Ag2InAl in P4/mmm was studied in DFT-r2SCAN, where its interband ε$_2$ at 3 eV equals 11 and its interband ε$_2$ at 5 eV equals 2.4. Within r2SCAN+rVV10, Tl3ErI6 in C2 is found to have an electron effective mass along the b axis of 0.53 mₑ, a m$_e$* (12° from [100]) of 0.60 mₑ and an electron effective mass m$_e$* at 12° from the (001) normal of 0.70 mₑ. Within DFT-HSE06, a SrV$_2$O(PO$_4$)$_2$(001) slab in Pnma (top layer O, then O and VO$_2$P, from the bulk band edges) is found to have a surface electron affinity of 4.5 eV. Y$_6$Mg$_5$Au in Cmmm was studied in DFT-r2SCAN, where its ρλ along the worst axis equals 30.1 ×10⁻¹⁶ Ω m². Within r2SCAN+rVV10, HgSn$_4$Br$_8$ in C2/m is found to have a Hg 5d electron count per atom (filled states) of 10, a Hg 5d-band center vs. VBM (occupied states) of -4.14 eV, a Sn 5s electron count per atom (filled states) of 1.9, a Sn 5s-band center vs. VBM (occupied states) of -4.89 eV, a Sn 5p electron count per atom (filled states) of 1.5 and a Br 4p electron count per atom (filled states) of 5.3. C$_{18}$H$_8$N$_4$O$_2$ in C2/m (1 GPa) was studied in HSE06+D3, where its distance from C to its farthest first-shell neighbor equals 1.477 Å and its change in cell volume equals -5.436 %. Within DFT-r2SCAN, Li$_4$Ir$_2$GaSi in P$\bar{4}$m2 is found to have a R(450 nm) of 58 %, a R(550 nm) of 62 %, a R(633 nm) of 64 % and a R(650 nm) of 65 %. the BaO$_2$ (001)/CaPtF$_6$ (11$\bar{2}$0) interface was studied in r2SCAN+rVV10 with HSE06 band edges, where its VBO (BaO$_2$ − CaPtF$_6$) equals 2.62 eV and its CBO (BaO$_2$ − CaPtF$_6$) equals 1.84 eV. Within r2SCAN+rVV10, Nb$_2$OTe$_4$Cl$_{10}$ in P$\bar{1}$ is found to have a CBM effective mass of 1.60 mₑ. Sr2TiWO6 in P-1 was studied in r2SCAN+U, where its C$_{24}$ equals 10.5 GPa, its C$_{25}$ equals 3.7 GPa, its C$_{26}$ equals -9.5 GPa, its C$_{34}$ equals -27.4 GPa, its C$_{35}$ equals -26.5 GPa and its C$_{36}$ equals 12.4 GPa. The (0001) surface of Ba3ZnNb2O9 in P-3m1 (ending in half a plane of Zn over BaO3) was studied in DFT-r2SCAN, where its lowest empty surface level below the bottom of the conduction band equals 0.15 eV and its mean in-plane tensile surface stress equals -1.3 N/m. Be2GeO4 in I-42d was studied in DFT-r2SCAN, where its ΔH$_f$ equals -2.4 eV/atom. NbOClBr2 in C2 (-2.4% uniaxial strain along [100], other dimensions held) was studied in r2SCAN+D3(BJ)-ATM, where its energy difference ΔE with respect to the unstrained lattice equals 1.073 meV atom⁻¹ and its σ$_{uniaxial}$ (tensile > 0) equals -0.597 GPa. Within r2SCAN+rVV10, Ag$_2$TaSe$_4$ in P$\bar{4}$2m is found to have a shortest Ta–Se distance of 2.43 Å and a shortest Ag–Se distance of 2.61 Å. FeRh$_5$Al$_4$ in P4/mmm was studied in DFT-r2SCAN, where its optical absorption per unit volume of a small spherical particle in water between 400 and 700 nm equals 13 μm²/μm³ and its optical absorption per unit volume of a small spherical particle in water between 700 and 1350 nm equals 5.7 μm²/μm³. Within DFT-r2SCAN, Pd$_2$Sn$_8$Sb in P1 is found to have a N(E$_F$) of 0.36 per eV per atom. Within r2SCANh, Bi$_7$O$_5$F$_{11}$ in C2 is found to have a unit-cell edge length a of 13.537 Å, a unit cell dimension b of 5.528 Å, a unit-cell edge length c of 9.154 Å and a lattice angle β of 95.79 degrees. Experimentally, Bi7O5F11 (C2) has a = 13.524, b = 5.529, c = 9.189 Å (293 K, powder X-ray diffraction, on the paper's own axes). Within DFT-r2SCAN, a Ti$_2$IrAl$_3$(11$\bar{2}$0) slab in P6$_3$/mmc is found to have a surface energy of 1.8 J/m². a NbAl$_2$(11$\bar{2}$0) slab in P6$_3$/mmc was studied in DFT-r2SCAN, where its surface energy equals 1.5 J/m². Rb$_5$YO$_4$ in Pmmn was studied in r2SCAN+rVV10, where its shortest Y–O distance equals 2.16 Å and its shortest Rb–O distance equals 2.78 Å. Within r2SCAN with HSE06 band edges, Al on Ti's site in Ba2TiSi2O8 in P4bm (remark: further charges may be stable) is found to have a zero-phonon line (ZPL) for electron capture at q = 0 of 3.51 eV, an E$_{rel}$ (e⁻ capture at q = 0) of 1.52 eV, a ⟨ħω⟩ (e⁻ capture, initial q = 0) of 52 meV, a classical activation energy for non-radiative electron capture by a centre of charge 0 of 0.66 eV, an emission maximum assuming radiative electron capture by a center of charge 0 of 1.99 eV and a spectral width of the emission at T = 300 K (e⁻ capture, initial q = 0) of 0.76 eV. Within DFT-r2SCAN, Sc$_4$HfAs$_5$ in Immm is found to have a Sc 3d electron count per atom (filled states) of 1.8, a barycentre of the filled part of the Sc 3d band referenced to the Fermi energy of -2.93 eV, a Hf 5d electron count per atom (filled states) of 2.9, an As 4s electron count per atom (filled states) of 1.6, a barycentre of the filled part of the As 4s band referenced to the Fermi energy of -11.33 eV and an As 4p electron count per atom (filled states) of 4.0. Within DFT-r2SCAN, a Sr$_2$Pt$_3$ZnGe$_4$(001) slab in P$\bar{4}$m2 (top layer Ge, then PtZn) is found to have a workfunction of 4.7 eV. Within DFT-r2SCAN, NiMnTe in F-43m is found to have a density of states at the Fermi energy including spin-orbit interaction of 0.02 per eV per atom. Within r2SCAN+D3(BJ), Mo$_2$Re$_2$S$_7$Se in Pm is found to have a unit-cell edge length a of 5.546 Å, a unit cell dimension b of 3.154 Å and a unit-cell edge length c of 12.37 Å. K$_2$CrP$_2$S$_7$ in C2/m was studied in r2SCAN+rVV10, where its energy above the ground-state hull equals 0.0 meV atom⁻¹, its crystal binding energy relative to isolated atoms equals 3.75 eV/atom and its crystal density equals 2.38 g/cm^3. Er replacing Zn in zinc aluminate spinel in Fd$\bar{3}$m (under the most favorable growth conditions for the defect) was studied in r2SCAN with HSE06 band edges, where its defect formation enthalpy with the Fermi energy at midgap equals 1.02 eV. Within DFT-r2SCAN, Ti$_2$Pt$_9$Ga in P4/mmm is found to have an unsigned quadrupole coupling constant (QCC) of Ga of 2.86 MHz and a highest ν$_{NQR}$(Ga) of 1.43 MHz. Within r2SCAN+rVV10, In$_2$GeS in I$\bar{4}$2d is found to have a CBM effective mass of 0.05 mₑ. The (010) surface of Ta2Ni9Cu in C2/m (no spin) was studied in DFT-r2SCAN, where its workfunction equals 4.6 eV. Within DFT-r2SCAN, CdZnSi$_2$P$_4$ in I$\bar{4}$ is found to have a centre wavenumber of the strongest Raman band of 172 cm⁻¹, a strongest Raman peak area as % of total spectral area of 23, a scattering efficiency of the strongest Raman line of 390 ×10⁻⁹ per cm per sr, a Raman scattering efficiency dS/dΩ summed over all modes of 1700 ×10⁻⁹ per cm per sr and a mean ε$_∞$ of 9.63. Within optB86b-vdW, Ru$_2$Si in P$\bar{6}$2m (fixed Pd$_2$Si cell) is found to have a computed electronic band gap of 0.0 eV.